The electron affinity of niobium (Nb) is 0.92 eV. The measured electron affinity of molybdenum (Mo) is 0.75 eV. Ruthenium (Ru)'s electron affinity is 1.05 eV. Rhodium (Rh) has an electron affinity of 1.14 eV. Tables give the electron affinity of palladium (Pd) as 0.56 eV. Tables give the electron affinity of silver (Ag) as 1.30 eV. The electron affinity of cadmium (Cd) is not positive, as its atom forms no stable anion. The electron affinity of indium (In) is 0.38 eV. In the gas phase, tin (Sn) has an electron affinity of 1.11 eV as a free atom. Tables give the electron affinity of antimony (Sb) as 1.05 eV.